Compound	Space group	Case	Method	Remark	Result	measured
Y4Co4In	C2/m	-	r2SCAN meta-GGA	-	log moment slope with log volume 1.87; hydrostatic bulk modulus 73.5 GPa	-
CrF3	R-3c	-	DFT (PBEsol)	-	calculated band gap 1.63 eV	-
MgPd6Ag2	P4_2/mnm	-	r2SCAN meta-GGA	-	field gradient Vzz (Mg) -0.42 ×10²¹ V/m²; field gradient's asymmetry (Mg) 0.43; quadrupole coupling size (Mg) 2.03 MHz; highest NQR line (Mg) 0.589 MHz; field gradient Vzz (Ag) -2.66 ×10²¹ V/m²; field gradient's asymmetry (Ag) 0.11	-
AgV2O6	P-1	evaluated at temperature T = 300 K	r2SCAN meta-GGA	-	lattice thermal conductivity 5.6 W/(m K); isotopically pure lattice thermal conductivity 5.6 W/(m K); lattice thermal conductivity in 100 nm grains 4.4 W/(m K); lattice thermal diffusivity 2.1 mm²/s; isochoric heat capacity 2.67 MJ/(m³ K); heat capacity weighted anharmonic linewidth percent of frequency 2.3	-
Mg6RhPt5	Cmmm	-	DFT (PBEsol)	-	density of states within about 0.4 eV of the Fermi level 0.266 states/eV per atom	-
Bi2In4S9(100) surface	P2_1/m	BiS3-terminated, with BiIn beneath	r2SCAN+rVV10	-	filled surface states above valence top 0.77 eV; empty surface states below conduction bottom 0.76 eV; tensile surface stress averaged over directions 0.9 N/m	-
cinnabar-type HgSe	P3221	-	rVV10	-	calculated smallest direct gap 0.652 eV	HgSe (F-43m): band gap 0.0 eV (zero-gap material)
Ba5LiZn4	P4/mmm	-	r2SCAN meta-GGA	-	density of states within about 0.2 eV of the Fermi level 0.879 states/eV per atom; shear modulus (Hill average) 12.27 GPa; Young's modulus (Hill average) 30.09 GPa; elastic constant C11 34.38 GPa; elastic constant C12 11.90 GPa; elastic constant C13 12.05 GPa	-
GaGeS3	C2/m	-	r2SCAN+rVV10	-	bulk modulus 26 GPa	-
Zr2Nb2Ge3	C2/m	biaxial ε∥ = +1.5%, (001) plane	HSE06 hybrid DFT	-	volume 18.7 Å³ per atom	-
Hf15PtC8N8	P1	-	DFT (PBEsol)	-	bulk modulus 248 GPa	-
angelellite (Fe4O3(AsO4)2)	-	(001) slab, O-terminated, with FeO beneath, from the bulk band edges	r2SCAN+U	-	surface ionization energy 6.93 eV	-
CuMnFeO4	P4122	-	r2SCAN+U	-	energy of formation -1.52 eV per atom	-
Hf4BCS2	P2/m	-	r2SCAN meta-GGA	-	reflectance (450 nm) 36 %; reflectance (550 nm) 32 %; reflectance (633 nm) 36 %; reflectance (650 nm) 38 %	-
Zr2FeCoIr2Al2	P-4m2	-	r2SCAN meta-GGA	-	mean Bader basin volume (Zr) 11.9 Å³; mean Bader basin volume (Fe) 14.9 Å³; mean Bader basin volume (Co) 14.8 Å³; mean Bader basin volume (Ir) 26.2 Å³; mean Bader basin volume (Al) 6.8 Å³	-
Mg3NSb	Pm-3m	+1.6% biaxial strain in the (001) plane	vdW-DF-cx	-	calculated smallest direct gap 0.914 eV	Mg3NSb (Pm-3m): smallest direct gap 1.3 eV (film, 295 K, optical absorption onset)
RbLuO2	R-3m	-	HSE06 hybrid DFT	-	calculated least direct gap 5.11 eV; density 7.41 g/cm³; energy above competing phases -84 meV/atom	density 7.6 g/cm³
ScTa2Al4	I4/mmm	2p core orbital of aluminum, reference: aluminium, in space group 225	r2SCAN meta-GGA	-	binding energy from the Fermi level 71.81 eV; binding energy shift -0.89 eV; initial state part of the shift -1.17 eV; screening part of the shift 0.28 eV	-
BaDyFe4O7	P1	-	r2SCAN+U+rVV10	-	bulk modulus 115 GPa	-
Y6In3O2	I4/mmm	-	r2SCAN meta-GGA	-	bulk modulus 70 GPa	-
RbPbBi	Imm2	-	r2SCAN+rVV10	-	states at the Fermi level per eV per atom of its element (Pb 6s) 0.025; states at the Fermi level per eV per atom of its element (Pb 6p) 0.24; states at the Fermi level per eV per atom of its element (Bi 6s) 0.016; states at the Fermi level per eV per atom of its element (Bi 6p) 0.24	-
ZnAsP	I2_12_12_1	-	vdW-DF3-opt2	-	hole mass (harmonic mean over directions) 0.217 m_e	-
HfW2(111)/silver selenate (001)	-	-	r2SCAN+rVV10	this method failed a lab check: work of separation	work of separation 5.84 J/m²	-
Ta5B6(010)/calcium molybdate (001)	-	-	r2SCAN+rVV10	-	shortest distance across 1.46 Å	-